{"compound": "GaAlO3", "space_group": "R3m", "system": "+1% biaxial strain in the (0001) plane", "method": "HSE06@PBE", "theoretical bandgap [eV]": 3.75, "experiment": "GaAlO3 (alloy, R-3c): band gap = 6.45 eV (film, XPS energy-loss onset)"}
{"compound": "LuBiO3", "space_group": "Pnma, No. 62", "method": "DFT-HSE06", "theoretical bandgap [eV]": 3.97}